Simulation summary

r2SCAN meta-GGA gives Ba3Ge2B6O16 (P-1) an electron density-of-states effective mass of 0.65 m₀, an effective density of states in the conduction band at 300 K of 1.3e+19 per cm³, a CB1–CB2 separation of 0.92 eV, a hole effective mass m_h* of 7.9 m₀, a DOS effective mass m*_DOS (holes) of 8.2 m₀ and a valence band effective density of states N_v at 300 K of 5.9e+20 per cm³.
r²SCAN+rVV10 gives C9H14Cl4 (No. 2) a nearest-neighbour bond length d(C–H) of 1.09 Å, a shortest C–C bond length of 1.51 Å and a nearest-neighbour bond length d(C–Cl) of 1.79 Å.
PBE0 gives a vacancy of O next to a vacancy of Si in HfSiO4 (I41/amd) (remark: the host may rearrange around v_O–v_Si(+1); v_O–v_Si can rearrange into a lower defect; v_Si can rearrange into a lower defect) a complex binding energy (positive if bound) for V_{O}^{2+} + V_{Si}^{1-} -> (V_{O}-V_{Si})^{1+} of 4.39 eV.
r2SCAN meta-GGA gives Ti6CoAl2 (No. 189) a magnitude of the Al quadrupole coupling constant of 10.1 MHz and an Al NQR frequency ν_NQR (highest line) of 3.02 MHz.
r2SCAN meta-GGA gives the 121Sb Mössbauer spectrum of Rb2Ga2Sb2O7 (P-3m1) a Sb isomer shift relative to InSb of -1.08 mm/s, a nuclear quadrupole coupling constant of antimony of 14.63 mm/s, a zz component of the Sb electric-field-gradient tensor in its principal axis system of -33.4 ×10²¹ V/m² and an asymmetry parameter η of the Sb EFG tensor of 0.00.
HSE06 + spin-orbit coupling predicts that 1T-hafnium ditelluride (No. 164) has an intrinsic carrier concentration at 300 K of 2e+20 per cm³, an intrinsic carrier concentration at 600 K of 2.4e+20 per cm³ and an intrinsic carrier concentration at 900 K of 2.9e+20 per cm³.
r2SCAN meta-GGA predicts that Cu3TeS3Cl (No. 160) has a nearest-neighbour bond length d(Cu–S) of 2.28 Å, a nearest-neighbour bond length d(Te–S) of 2.42 Å and a nearest-neighbour bond length d(Cu–Cl) of 2.45 Å.
r2SCAN meta-GGA predicts that Ti4PdC2 (No. 63) has an interband ε_2 averaged over 800–2500 nm of 38.
r2SCAN meta-GGA gives the (100) surface of Ti2Fe2RhIrAl2 (P-4m2) (ending in TiFeRhAl over TiFeIrAl) an E_vac − E_F of 4.5 eV.
r²SCAN+rVV10 gives TiTeSe (No. 11) a heat of formation of -1.1 eV per atom.
r2SCAN meta-GGA predicts that Ba2Au2Sn3 (No. 63) has a volume per atom of 30 A^3/atom.
BLYP predicts that cubic calcium zirconate (No. 221) has a volume per atom of 15 A^3/atom. Experimentally, it has a volume of 12.99 Å³/atom (diffraction).
r2SCAN meta-GGA predicts that BaTi6O13 (P-1) has an electron density-of-states effective mass of 9.4 m₀, an effective density of states in the conduction band at 300 K of 7.2e+20 per cm³, a CB1–CB2 separation of 0.00 eV, a hole effective mass m_h* of 4.1 m₀, a DOS effective mass m*_DOS (holes) of 3.8 m₀ and a valence band effective density of states N_v at 300 K of 1.9e+20 per cm³.
r2SCAN meta-GGA gives BaRhSn (No. 198) a zz component of the Ba electric-field-gradient tensor in its principal axis system of -0.66 ×10²¹ V/m², an asymmetry parameter η of the Ba EFG tensor of 0.00, a magnitude of the Ba quadrupole coupling constant of 3.74 MHz, a Ba NQR frequency ν_NQR (highest line) of 1.87 MHz, a zz component of the Rh electric-field-gradient tensor in its principal axis system of 4.64 ×10²¹ V/m² and an asymmetry parameter η of the Rh EFG tensor of 0.00.
r²SCAN+rVV10 predicts that 5Li2O–95GeO2 glass (mol%) (remark: a learned potential made the glass; the cells have voids) has a harmonic heat capacity at 100 K of 0.228 J g⁻¹ K⁻¹, a harmonic heat capacity at 150 K of 0.330 J g⁻¹ K⁻¹, a harmonic heat capacity at 200 K of 0.409 J g⁻¹ K⁻¹, a harmonic heat capacity at 250 K of 0.472 J g⁻¹ K⁻¹, a harmonic heat capacity at 300 K of 0.522 J g⁻¹ K⁻¹ and a harmonic heat capacity at 400 K of 0.592 J g⁻¹ K⁻¹.
r²SCAN + spin-orbit coupling predicts that KNaAg2I4 (No. 23) has an energy separation of the spin-split valence bands of 0.00 meV, a valence-band spin-splitting strength α_v of 0.08 eV Å, a conduction-band spin splitting of 0.00 meV and a conduction-band spin-splitting constant α of 0.09 eV Å.
HSE06 hybrid DFT gives ZrRu2Si (No. 225) (uniaxially strained by -3% along [001], zero transverse strain) a computed E_g of 0.7 eV.
r²SCAN+U predicts that LiPbUCl6 (P-31c) has a total magnetic moment per atom of 0.3 μ_B/atom.
HSE06 hybrid DFT gives a S_{O} center in γ-tellurium dioxide (No. 19) (at (0.17, 0.25, 0.22), Wyckoff 4a) an E(3+/2+) - E_VBM of 1.06 eV, an E_CBM - E(3+/2+) of 3.18 eV, an E(2+/0) - E_VBM of 1.47 eV and an E_CBM - E(2+/0) of 2.77 eV.
r2SCAN meta-GGA gives YRh2Ga (R-3m) a 4d-projected electron count per Y site in the occupied bands of 1.9, an occupied Y 4d band center relative to the Fermi level of -2.37 eV, a 4d-projected electron count per Rh site in the occupied bands of 8.4, an occupied Rh 4d band center relative to the Fermi level of -2.41 eV, a 4s-projected electron count per Ga site in the occupied bands of 1.1 and an occupied Ga 4s band center relative to the Fermi level of -7.09 eV.
HSE06 + spin-orbit coupling predicts that valence-band holes in BiRuTe (No. 14) has a thermopower S with 1e+18 carriers/cm³ at 600 K of 609 uV/K, a thermopower S with 1e+19 carriers/cm³ at 600 K of 418 uV/K, a thermopower S with 1e+20 carriers/cm³ at 600 K of 232 uV/K and a thermopower S with 1e+21 carriers/cm³ at 600 K of 95 uV/K.
HSE06 hybrid DFT gives the (010) surface of MnGa2F6 (C2/c) (ending in 2 F over 2 F and 2 Ga, from the bulk band edges) a surface electron affinity of 2.6 eV.
r2SCAN meta-GGA predicts that Ni7Pd (No. 187) (remark: metallic, and in good metals electrons carry most of the heat) has a Pugh ratio (K/G) of 2.55, a v_l of 5.71 km/s, a transverse acoustic velocity of 2.89 km/s, an average sound velocity of 3.24 km/s, a Θ_D of 432 K and a κ_ph,min of 1.3 W/mK.
HSE06 hybrid DFT gives ZrSiSe4 (No. 141) a heat of formation of -0.9 eV per atom.
HSE06 hybrid DFT predicts that Li3CuO2 (No. 72) has a computed E_g of 3.1 eV.
r2SCAN meta-GGA predicts that Fe3Pt (No. 187) has a total magnetic moment per atom of 0.0 μ_B/atom. When Fe3Pt (Cu3Au (L1_2) type, ordered, Pm-3m) is measured, the saturation moment per atom is 2.2 μB (extrapolated to 0 K, magnetization).
r²SCAN+rVV10 predicts that the sodium(110) [Im-3m]/RbDyO2(0001) [R-3m] interface (remark: this method failed a lab check: work of separation) has a work of separation of 0.117 J/m2.
r2SCAN meta-GGA predicts that Mg2Ni2Ge (Immm) has an unscreened plasma energy of the conduction electrons of 5.45 eV, a minimum unscreened plasma energy over polarizations of 3.23 eV, a lowest plasmon energy of 15.93 eV, a plasmonic quality factor −ε_1/ε_2 at 633 nm of 0.32, a solar-weighted absorptance of an optically thick sample of 39 % and a visible light transmission (VLT) through a 10 nm film of 37 %.
rev-vdW-DF2 gives Sr4CaHg (No. 123) a density of states N(E) averaged over approximately E_F ± 0.2 eV of 1.167 states/eV per atom.
r2SCAN meta-GGA gives Hf2ON2 (C2/c) a heat of formation of -2.4 eV per atom.
sX-LDA gives W2CoNi2Si4 (No. 156) a density of states N(E) averaged over approximately E_F ± 0.2 eV of 0.284 states/eV per atom.
r2SCAN meta-GGA gives D03 Fe3Ga (Fm-3m) (remark: doubtful: the average over energy may be far from the value at the Fermi level itself, and can even change the other way) a density of states N(E) averaged over approximately E_F ± 0.4 eV of 0.746 states/eV per atom and a spin polarization near the Fermi level of -55.83 %.